| Formula | Space group | System | measured | Functional | Remark | Result |
|---|---|---|---|---|---|---|
| Sr5Zn3 | P4/mmm | - | - | DFT-r2SCAN | - | Tc with μ* = 0.10 0.00 K; Tc with μ* = 0.16 0.00 K |
| YAg4Si2 | Cmmm | - | - | DFT-r2SCAN | - | Y 4d partial density of states at the Fermi level per eV per Y atom 0.49; Ag 4d partial density of states at the Fermi level per eV per Ag atom 0.055; Si 3p partial density of states at the Fermi level per eV per Si atom 0.32 |
| Fe4As5O13 | P-1 | - | - | r2SCAN+U | - | dE_g/dP -43.3 meV/GPa; calculated band gap volume deformation potential 2.05 eV; calculated direct-gap volume deformation potential aV 2.00 eV; slope of ln(magnetic moment) vs. ln(volume) 0.03; modulus of hydrostatic compression 47.3 GPa |
| PtSn3O8 | P2/m | - | - | DFT-r2SCAN | - | calculated Eg 1.29 eV |
| CH3N2ORb | Pbca | - | - | r2SCAN+rVV10 | - | number of 2p electrons per nitrogen atom in filled states 4.2; occupied N 2p band center relative to the valence band maximum -3.70 eV; number of 1s electrons per hydrogen atom in filled states 0.5; occupied H 1s band center relative to the valence band maximum -7.21 eV |
| ferrous telluride | I-4m2 | double counting: fixed, bands: pbesol, kelvin: 600 | - | PBEsol+DMFT at 600 K with a fixed double counting, paramagnetic | - | band gap of the paramagnetic state from DMFT 0.0 eV; largest PM-state long-lived site magnetic moment along one axis calculated with DMFT 2.84 μ_B; largest DMFT instantaneous on-site magnetic moment (z component) 2.97 μ_B |
| ErCu4Ag | F-43m | - | - | r2SCAN+rVV10 | - | bulk modulus B0 130 GPa |
| MgCuP | P4/nmm | - | - | DFT-HSE06 | - | calculated smallest direct band-gap energy Eg,dir 1.22 eV; bandgap calculated with spin–orbit coupling (SOC) 0.66 eV |
| Pd3Au2B | Immm | - | - | DFT-r2SCAN | - | Drude plasma energy ħΩ_p 5.67 eV; root mean square (RMS) electron velocity on the Fermi surface 7.70 ×10⁵ m/s; ρλ 12.4 ×10⁻¹⁶ Ω m²; minimum unscreened plasma frequency 5.45 eV; maximum plasma frequency 5.80 eV; electrical resistivity times electron mean free path (ρ·λ) for transport along the best axis 10.8 ×10⁻¹⁶ Ω m² |
| Zn3Sb2P4 | P2_1/c | non-spin-polarized | - | r2SCAN+rVV10 | - | volume 22.9 Å³/atom |
| CaAu2F12 | C2 | electrons | - | r2SCAN + spin-orbit coupling | The electrons are so heavy that they may hop rather than move in bands, which the calculation assumes | S (300 K, doping 1e+18 cm⁻³) -743 uV/K; S (300 K, doping 1e+19 cm⁻³) -544 uV/K; S (300 K, doping 1e+20 cm⁻³) -347 uV/K; S (300 K, doping 1e+21 cm⁻³) -156 uV/K |
| ScHf2Fe9 | R-3m | - | - | DFT-r2SCAN | - | magnetic moment on the scandium atom -0.52 μ_B; magnetic moment on the hafnium atom -0.60 μ_B |
| BaLaH2OCl | P4/nmm | - | - | r2SCAN+rVV10 | - | net magnetic moment μ 0.00 μB per atom |
| neodymium(III) nitride | P6_3mc | - | - | r2SCAN, of the electrons alone, at long wavelengths | - | optical birefringence 0.028; RI 2.612 |
| C6H4ClNO3 | P2_1/c | - | - | r2SCAN+rVV10 | - | effective electron mass at 10° to the a direction 1.4 m_e; electron effective mass along a direction 10° from the reciprocal axis c* 5.2 m_e; electron m* (∥ b) 6.1 m_e |
| LaCu2InGe | P4/nmm | - | - | DFT-r2SCAN | - | C_abs/V of a small sphere in water (400–700 nm) 17 μm²/μm³; C_abs/V of a small sphere in water (700–1350 nm) 8.3 μm²/μm³ |
| PbW2O8 | P2/c | - | - | DFT-HSE06 | - | formation enthalpy -1.68 eV atom⁻¹ |
| YIrSn | P-62m | - | - | DFT-r2SCAN | - | elastic modulus c11 197 GPa; elastic modulus c12 88.8 GPa; elastic modulus c13 115 GPa; elastic modulus c33 138 GPa; elastic modulus c44 60.8 GPa |
| Ga5NPAs3 | Cm | under 2 GPa pressure | - | DFT-HSE06 | - | a-axis length 12.57 Å; unit-cell edge length b 3.800 Å; unit-cell edge length c 9.283 Å; density 5.356 g/cm^3; average nearest-neighbor distance 2.222 Å; smallest first-neighbour distance of nitrogen 1.962 Å |
| NiAs-type baria | P6_3/mmc | Sr on the Ba site | - | r2SCAN with HSE06 band edges | - | unpaired-electron count n_unp at a net charge of +2 0.00; unpaired-electron count n_unp at a net charge of +1 1; unpaired-electron count n_unp at a net charge of 0 0.00 |
| Cr2Mn3Al | P4/mmm | at 10 GPa | - | DFT-r2SCAN | - | volume 10.8 Å³/atom |
| CrMnRuSb | F-43m | - | - | DFT-r2SCAN | - | N(EF) 0.68 per eV per atom |
| MgTa2O6 | Pmn21 | - | MgTa2O6 (P42/mnm): refractive index = 2.07 (in the basal plane, direct focusing in a polarizing microscope) | DFT-HSE06 | - | optical permittivity ε_opt 4.48; RI 2.12; optical birefringence 0.096; R (below Eg) 0.128; electronic polarizability volume 13.6 Å³ per formula unit |
| half-Heusler ZrCoSb | - | - | bulk modulus = 135 GPa | revPBE | - | bulk modulus B0 130 GPa |
| BaGaSn | P-6m2 | - | - | DFT-r2SCAN | - | unscreened free-carrier plasma energy ħω_p 3.86 eV; minimum unscreened ħω_p over polarizations 2.35 eV; lowest plasmon energy 10.80 eV; interband absorption edge 0.65 eV; solar absorptance αs (opaque) 55 %; daylight transmission at 10 nm thickness 29 % |
| YCu4In | F-43m | hole transport | - | HSE06 + spin-orbit coupling | - | S (900 K, doping 1e+18 cm⁻³) 19 uV/K; S (900 K, doping 1e+19 cm⁻³) 25 uV/K; S (900 K, doping 1e+20 cm⁻³) 82 uV/K; S (900 K, doping 1e+21 cm⁻³) 173 uV/K |
| Na2TlNbO4 | I-42m | -3% (001) biaxial strain | - | DFT (LDA) | - | ΔE vs. the undeformed cell 7.325 meV per atom; mean in-plane stress σ∥ (positive = tensile) -2.306 GPa |
| Sr2MgIr3As4 | P-4m2 | - | - | DFT-r2SCAN | - | absolute value of eQV_zz/h at the magnesium nucleus 1.50 MHz; highest Mg NQR frequency 0.450 MHz |
| Pr2Ti2O7 | P21 | - | - | DFT-r2SCAN | 4f levels left out | formation energy relative to the convex hull 0.0 meV per atom; density 5.87 g/cm^3 |
| C7H17Br2MnNO4 | P21 | - | - | r2SCAN+rVV10 | - | elastic modulus c46 1.9 GPa |
| L10 TiGa | - | double counting: fixed, bands: r2scan, kelvin: 600 | - | r2SCAN+DMFT at 600 K with a fixed double counting | - | smaller of the magnetic-ion shares of the valence and conduction band edge states in DMFT, taken as 0 when no gap exists or a wide band sets it 0.00 % |
| ZnMnO3 | R-3 | - | - | r2SCAN+rVV10 | - | calculated Eg 2.09 eV |